DFT results

With GW (G₀W₀@HSE06), we obtain for Tl₃TeBr (space group C2/m) ((100)-plane biaxial strain: +3%) a theoretical energy gap of 1.05 eV.

With DFT-HSE06, we obtain for LaLuCu₂O₅ (space group Cm) a theoretical energy gap of 0.00 eV.

With DFT-HSE06, we obtain for β-KrF₂ a theoretical energy gap of 4.90 eV.

Calculations on ordered CsBaP₀.₅As₀.₅ (space group P4mm) with B1WC yield a theoretical energy gap of 1.73 eV.

Calculations on Al₈NP₇ (space group P4̄m2) (at a pressure of 3 GPa) with DFT-r2SCAN yield a theoretical energy gap of 1.19 eV.

With DFT-HSE06, we obtain for (N₂H₅)(N₅) (space group P2₁/c) a theoretical energy gap of 6.74 eV.

Calculations on K₂SrVB₅O₁₂ (space group P2₁) with DFT-HSE06 yield a theoretical energy gap of 5.69 eV.

Calculations on RbKCrO₃ (space group P1̄) with r²SCAN+U yield a theoretical energy gap of 1.76 eV.

With r²SCAN+rVV10, we obtain for Fr₄PtO₄ (space group I4/m) a theoretical energy gap of 0.00 eV.

Calculations on BaAgCu₂Cl₆ (space group P1̄) with DFT-HSE06 yield a theoretical energy gap of 0.14 eV.

With evGW0@PBEsol, we obtain for Cs2InBiBr6 (space group Fm-3m) (+2% biaxial strain in the (001) plane) a theoretical energy gap of 1.93 eV.

Calculations on Bi₂CuO₄ (space group I4cm) with DFT-HSE06 yield a theoretical energy gap of 3.27 eV. Experiment gives Bi2CuO4 (phase not stated) a band gap of 1.5 eV (photocathode material).

With DFT-HSE06, we obtain for RbInF4·2H2O (space group C2/c) a theoretical energy gap of 7.15 eV.

Calculations on a (010) slab of Ag₂ZnF₅ (space group Cmcm) (thickness t = 10.8 Å) with DFT-PBEsol yield a theoretical energy gap of 0.00 eV.

With DFT-HSE06, we obtain for ordered Sc₂Te₀.₇₅Se₀.₂₅ (space group Amm2) a theoretical energy gap of 0.00 eV.

With DFT-HSE06, we obtain for KLi₂MnBr₆ (space group P1̄) a theoretical energy gap of 1.31 eV.

Calculations on FeRhO₄ (space group I4₁md) with DFT-r2SCAN yield a theoretical energy gap of 0.00 eV.

With DFT-HSE06, we obtain for BaCu2SiTe4 (space group I222) a theoretical energy gap of 0.55 eV.

With DFT-HSE06, we obtain for SrAl₂Si₂ (space group P6₃/mmc) a theoretical energy gap of 0.00 eV.

With DFT-HSE06, we obtain for SrHe2TiF6 (space group Fm-3m) (on the lattice of CaHe2TiF6) a theoretical energy gap of 7.57 eV.

Calculations on L10 NiFe (space group P4/mmm) with DFT (LDA) yield a theoretical energy gap of 0.00 eV.

With DFT (LDA), we obtain for ordered Cd₀.₇₅Hg₀.₂₅Se (space group P3m1) (in the unit cell of Cd₃HgS₄) (remark: doubtful: the gap is so narrow that the bands may be crossed or inverted) a theoretical energy gap of 0.11 eV.

With GLLB-SC, we obtain for BaPbS₂ (space group Pm) (in the unit cell of BaSnS₂) a theoretical energy gap of 2.51 eV.

Calculations on RbAu₃Te₂ (space group P3̄m1) with M06-2X yield a theoretical energy gap of 4.53 eV.

With DFT-HSE06, we obtain for LaPtGe (space group P63/mmc) a theoretical energy gap of 0.00 eV. As measured, LaPtGe (I41md) has a band gap of 0 eV (a metal, no gap).

Calculations on Ag2InBi3 (space group Amm2) (+0.5% biaxial strain in the (001) plane) with r²SCAN+rVV10 yield a theoretical energy gap of 0.00 eV.

Calculations on MnAlIrO₆ (space group P3̄1c) with DFT-HSE06 yield a theoretical energy gap of 0.00 eV.

With DFT-HSE06, we obtain for LiSiBS4 (space group I-4) a theoretical energy gap of 4.06 eV.

With DFT-HSE06, we obtain for Ti₃Si₄C₇ (space group R3m) ((0001)-plane biaxial strain: +2.4%) a theoretical energy gap of 1.65 eV.

Calculations on SrCoCu₄ (space group P6̄m2) with GAM yield a theoretical energy gap of 0.00 eV.

With DFT-HSE06, we obtain for V₅NiGe₄ (space group Pm) a theoretical energy gap of 0.00 eV.

With HISS, we obtain for ScMoV₄ (space group F4̄3m) (in the unit cell of ScMoCr₄) a theoretical energy gap of 0.00 eV.